PaNI (space group R-3m)
functional: r2SCAN+rVV10
energy separation to the next valence band of the same spin: 2.12 eV

PdNi2Sc6 (space group Immm)
functional: r²SCAN
color coordinate L*: 78
CIELAB a*: 1
colour coordinate b*: 4
C*: 5

Cr2ZrCP (space group Cmcm)
functional: r²SCAN
DOS at the Fermi level: 0.41 per eV per atom

1L ZrSe3 on a Cu(100) electrode
functional: r2SCAN+rVV10 with HSE06 band edges
remark: the sheet didn't stay whole; this method failed a lab check: a barrier's change between two contacts, against spectra
electron barrier height: 0.177 eV
hole barrier height: 1.047 eV

Au3La3SbP2H3 (space group R3)
functional: revTPSS
remark: doubtful: it includes the strain energy of another functional's geometry
formation energy from the elements: -0.76 eV per atom

ZnNa4O3(310) surface (space group Cc)
functional: r²SCAN
surface energy σ: 0.68 J m⁻²

RuCuLa2O6 (space group C2/m)
functional: PBEsol+U
highest polar LO phonon frequency: 662 cm-1

β-Al0.5In0.25Ga1.25O3–β-AlxIn1−xGaO3 (x = 0.75) heterointerface, coherently strained to (−201)-oriented β-Al0.5In0.25Ga1.25O3
functional: a dielectric-dependent hybrid + SOC
remark: this method failed a lab check: barrier for holes
valence-band offset (β-Al0.5In0.25Ga1.25O3 minus β-Al0.75In0.25GaO3): 0.0981 eV

IrY2O6 (space group P2_1/c), at 300 K
functional: r²SCAN
phononic part of the thermal conductivity: 3.7 W m-1 K-1
phonon thermal conductivity of the isotopically pure crystal: 3.7 W m-1 K-1
lattice thermal conductivity including grain-boundary scattering (100 nm grains): 2.6 W m-1 K-1
lattice thermal diffusivity (D_lat): 1.5 mm²/s
constant-volume volumetric heat capacity ρc_v: 2.46 MJ/(m³ K)
heat-capacity-weighted phonon–phonon linewidth in per cent of frequency: 2.7

Sr2SiO3Cl2(100) surface (space group I4/m), terminated by half a layer of Sr4O4Cl2 over Si
functional: r²SCAN
outward relaxation of surface O atoms relative to the slab center: -0.09 Å
outward relaxation of surface Sr atoms relative to the slab center: -0.27 Å
outward relaxation of surface Cl atoms relative to the slab center: -0.19 Å

Hg2CdO6Se (space group P-1)
functional: r²SCAN
ratio of bulk to shear moduli (K/G): 3.53
longitudinal speed of sound: 3.43 km s⁻¹
shear wave velocity: 1.56 km s⁻¹
average sound velocity: 1.76 km s⁻¹
TD: 209 K
minimum lattice thermal conductivity κ_min: 0.58 W m-1 K-1

Ca8As3PI4 (space group R-3m)
functional: r2SCAN+rVV10
mean atoms-in-molecules (AIM) charge on Ca: 1.45 e
mean atoms-in-molecules (AIM) charge on As: -2.03 e
mean atoms-in-molecules (AIM) charge on P: -2.06 e
mean atoms-in-molecules (AIM) charge on I: -0.86 e

NiRuCoAl (space group Pmmm)
functional: MS-PBEl
magnetization M: 0.74 μB per atom

P4/nmm BaHI(001) on P63/mmc BN(0001)
functional: r2SCAN+rVV10
interfacial work of separation: 0.23 J m⁻²
shortest interfacial contact distance: 3.58 Å
interfacial dipole energy: 0.19 eV

Hf26.8Ba14.4O40.6N18.2 glass
functional: r2SCAN+rVV10
remark: a learned potential made the glass; this method failed its lab check; its conductivities tend to be low
kAF (T = 300 K): 0.565 W m-1 K-1
thermal diffusivity (300 K): 0.281 mm²/s

Pt2InBi (space group P-6m2)
functional: r²SCAN
mean atoms-in-molecules (AIM) basin volume for Pt: 22.8 Å³
mean atoms-in-molecules (AIM) basin volume for In: 18.1 Å³
mean atoms-in-molecules (AIM) basin volume for Bi: 22.5 Å³

UCs2O2Cl4 (space group C2/m), +0.75% biaxial strain in the (001) plane
functional: r2SCAN+D4
volume per atom: 29.4 Å^3/atom
lab value: unstrained UCs2O2Cl4 (C2/m): volume = 29.24 Å³/atom (diffraction)

UCuBa2O6 (space group I4/m)
functional: r2SCAN+U
formation energy relative to the convex hull: 16 meV atom⁻¹
volumetric mass density: 7.50 g cm⁻³
spin-orbit-corrected formation energy per atom: -2.947 eV per atom

Sn4Au2PdCo (space group C2/m), -0.8% biaxial strain in the (100) plane
functional: PBEsol+DMFT
largest local d moment surviving at long times in the paramagnet: 0.262 μB
instantaneous d-shell moment (maximum over sites): 1.379 μB
quasiparticle mass renormalization: 1.216

Rh5NbTa4 (space group P4/mmm)
functional: r²SCAN
reflectivity for light of wavelength 450 nm: 58 %
reflectivity for light of wavelength 550 nm: 60 %
reflectivity for light of wavelength 633 nm: 55 %
reflectivity for light of wavelength 650 nm: 54 %

MnRbHP3O10 (space group C2)
functional: r2SCAN+U
number of 3p electrons per phosphorus atom in filled states: 1.1
occupied P 3p band center relative to the valence band maximum: -6.22 eV
number of 2p electrons per oxygen atom in filled states: 5.0
occupied O 2p band center relative to the valence band maximum: -3.72 eV

C14H34B18CoOS4 (space group P1)
functional: r2SCAN+rVV10
O quadrupolar coupling constant CQ (absolute value): 8.04 MHz
position of the highest-frequency peak in the oxygen NQR spectrum: 2.20 MHz

SbB3N4 (space group Cm)
functional: GFN1-xTB (tight binding)
volume per atom: 9.3 Å^3/atom

SnAg6Mg (space group P4/mmm)
functional: r²SCAN
reflectivity for light of wavelength 450 nm: 65 %
reflectivity for light of wavelength 550 nm: 77 %
reflectivity for light of wavelength 633 nm: 78 %
reflectivity for light of wavelength 650 nm: 79 %